- Ge<sub>7</sub>Sb in R3m, rhombohedral: r²SCAN volume 20.6 Å^3/atom
- In<sub>6</sub>Pd<sub>2</sub>Rh in P-3m1, trigonal: PBEsol volume 21.2 Å^3/atom
- Rb<sub>3</sub>Sb<sub>2</sub>Br<sub>9</sub> in P-3m1, trigonal: HSEsol volume 36.0 Å^3/atom [experimental value: volume = 37.89 Å³/atom (diffraction)]
- SrBaGeS<sub>4</sub> in P2<sub>1</sub>/m, monoclinic, [100] axis strained uniaxially by -0.8%: r²SCAN volume 26.7 Å^3/atom
- FeInB<sub>2</sub>O<sub>6</sub> in R-3, rhombohedral: r2SCAN+U volume 9.7 Å^3/atom
- InCu<sub>8</sub> in Immm, orthorhombic: PBEsol volume 12.4 Å^3/atom
- SO<sub>2</sub> in Aea2, orthorhombic: MACE-MPA-0+D3(BJ) (machine-learned potential) volume 19.4 Å^3/atom [experimental value: volume = 18.45 Å³/atom (143 K, diffraction)]
- ThCs<sub>2</sub>Te<sub>3</sub> in C2/m, monoclinic: HSE06 volume 46.1 Å^3/atom
- TiNiSi-type CoMnSi, [010] axis strained uniaxially by -1%: MACE-MPA-0 (machine-learned potential) volume 11.9 Å^3/atom [experimental value: unstrained CoMnSi (Pnma): volume = 12.34 Å³/atom (diffraction)]
- SnAg<sub>2</sub>MgTe<sub>4</sub> in I-4, tetragonal, [100] axis strained uniaxially by +2.4%: r²SCAN volume 33.8 Å^3/atom
- α-MnAs in P63/mmc: r²SCAN volume 17.3 Å^3/atom [experimental value: MnAs (Pnma): volume = 16.73 Å³/atom (diffraction)]
- HgTaNi2 in P4/mmm: PBEsol volume 14.6 Å^3/atom
- GeSiAs in R-3m, rhombohedral: r2SCAN+D4 volume 22.7 Å^3/atom
- AgCa<sub>2</sub>O<sub>3</sub> in C2/m, monoclinic: r²SCAN volume 13.5 Å^3/atom
- RhAl2 in Fd-3m: r²SCAN volume 14.9 Å^3/atom
- PdIBr in P2<sub>1</sub>/c, monoclinic: r2SCAN+rVV10 volume 28.8 Å^3/atom
- La<sub>2</sub>SiN<sub>2</sub>S<sub>2</sub> in P-1, triclinic: r2SCAN+rVV10 volume 20.9 Å^3/atom
- MoP in Pnma: PET-OMAD-S (machine-learned potential) volume 14.2 Å^3/atom [experimental value: MoP (P-6m2): volume = 14.35 Å³/atom (diffraction)]
- NaTbO2 in I41/amd: r²SCAN volume 13.7 Å^3/atom
- inverse Heusler RhFe<sub>2</sub>Ge: r²SCAN volume 12.7 Å^3/atom
- Cu2CdGeTe4 in I-42m, at 1.5 GPa: HSE06 volume 28.1 Å^3/atom
- InAu<sub>2</sub>Fe in Pmmm, orthorhombic, [100] axis strained uniaxially by +1.5%: PBEsol volume 16.6 Å^3/atom
- V4Ni3 in P6/mmm: r2SCAN+rVV10 volume 11.8 Å^3/atom
- Cu<sub>2</sub>MgSi in Cmcm, orthorhombic: r²SCAN volume 14.4 Å^3/atom
- YCaCsBr<sub>6</sub> in P-31c, trigonal: r2SCAN+rVV10 volume 40.3 Å^3/atom
- TiSi3C4 in P3m1: PBEsol volume 10.9 Å^3/atom
- RuRh2Ga3 in P-3m1: r²SCAN volume 13.5 Å^3/atom
- Cu2SnTe3 in Imm2, -1.6% biaxial strain in the (001) plane: HSE12s volume 28.8 Å^3/atom
- HgCdAs<sub>4</sub> in F222, orthorhombic: PBEsol volume 25.0 Å^3/atom
- Cu<sub>2</sub>LiSbS<sub>4</sub> in I-42m, tetragonal: r2SCAN+rVV10 volume 19.8 Å^3/atom
- Pd<sub>6</sub>Ba<sub>12</sub>Sb in Im-3, cubic: r²SCAN volume 38.8 Å^3/atom
- AlGa<sub>4</sub>As<sub>5</sub> in I-4, tetragonal: SCAN volume 22.8 Å^3/atom